Crystal, Space group, System, Theory, Remark, Result, expt.
cerium plutonium bromide CePuBr4, P2/m, -, r²SCAN+rVV10, -, net magnetic moment μ 0.00 μB per atom, -
Sr3Pd4Al2 intermetallic, C2/m, -, r2SCAN, -, compression modulus 60 GPa, -
YMgAu4, C2/m, -, r2SCAN, -, elastic constant C46 -11.5 GPa, -
MnMg2SbO6, P1, at 600 K, r²SCAN+U, -, cubic anharmonic force as a percentage of the harmonic force at classical thermal displacements 20; percent of heat-carrying phonon scattering due to four-phonon processes 8; tunnelling contribution as a percentage of thermal conductivity 11, -
tin iridium sulfide SnIrS, P21/c, at 600 K, r2SCAN, -, cubic anharmonic force as a percentage of the harmonic force at classical thermal displacements 21; percent of heat-carrying phonon scattering due to four-phonon processes 6; tunnelling contribution as a percentage of thermal conductivity 2, -
ZnZrO3, R-3, -, rigid-ion Morse (force field), -, elastic constant C44 34.65 GPa; Hill-averaged Poisson ratio 0.354; longitudinal sound velocity vl (polycrystalline) 6.051 km s⁻¹; polycrystalline shear wave velocity 2.878 km s⁻¹; θD from elastic constants 424.4 K, -
demicheleite-(I) (bismuth thioiodide), -, -, r2SCAN, -, E_form -0.48 eV/atom, "formation enthalpy -121.2 kJ/mol (powder, 298 K, EMF with an ionic-liquid electrolyte)"
LiMoSb2O8, Cmmm, -, r²SCAN+U shifted to the HSE06 gap, -, calculated optical absorption onset relative to Eg 1.77 eV; photon energy at which the direct absorption coefficient reaches 10 μm⁻¹ 3.38 eV; 589 nm absorption coefficient due to k-conserving transitions 0.014 per μm; maximum theoretical PV efficiency for a 0.5-micrometer-thick absorber (direct absorption only) 5.3 %, -
Bi3La8AsTe4, R-3m, -, r²SCAN+rVV10, -, mean atoms-in-molecules (AIM) basin volume for La 24.8 Å^3; mean atoms-in-molecules (AIM) basin volume for Bi 45.3 Å^3; mean atoms-in-molecules (AIM) basin volume for As 38.0 Å^3; mean atoms-in-molecules (AIM) basin volume for Te 43.9 Å^3, -
sodium gallium iodide Na4GaI5, C2/m, "(100) surface, 6.6 Å film", HISS, -, E_vac − E_VBM 5.79 eV, -
Ca5Pd4Ag intermetallic, P4/mmm, "(101) surface, 3.4 Å film", r2SCAN, -, calculated electronic band gap 0.00 eV, -
titanium indium carbide Ti2InC, R3m, -, HSE06, -, lowest ω_opt(Γ) (< 0 if imaginary) 94.87 cm⁻¹, -
K2Re3Se6, C2/c, -, HSE06, -, calculated electronic band gap 1.95 eV, -
gallium sesquitelluride, Imm2, -, r²SCAN+rVV10, -, DOS effective mass md* of the conduction band 0.77 m_e; conduction band effective density of states Nc at 300 K 1.7e+19 per cm³; energy difference between the first and second conduction bands 0.08 eV; effective mass of holes 0.59 m_e; valence band DOS mass 1.1 m_e; effective density of states at the valence band edge at 300 K 2.7e+19 per cm³, "Ga2Te3 (α, cubic, F-43m): hole mass 0.23 m_e"
thallium palladium oxide TlPd3O4, Fm-3m, negative charge carriers (e⁻), r²SCAN+SOC, "The undoped crystal's own electrons and holes change the coefficient by 10 μV/K or more up to 10¹⁸ per cm³ at 900 K, and the second set's often at heavier doping and lower temperature too. Those values hang on the gap, and on giving electrons and holes the same relaxation time. r2SCAN usually makes a gap too narrow. HSE06 gives these bands a gap of 1.96 eV", maximum S²σ/τ at 300 K 9.0 ×10¹⁰ W/(m K² s); maximum S²σ/τ at 600 K 28 ×10¹⁰ W/(m K² s); maximum S²σ/τ at 900 K 44 ×10¹⁰ W/(m K² s), -
monoclinic NbSb2(20-1)/monoclinic HfZrO4(001) [ferroelectric hafnia (100)] stack, -, -, r²SCAN+rVV10, -, shortest film–substrate distance 2.11 Å; dipole-induced potential shift at the interface 0.27 eV, -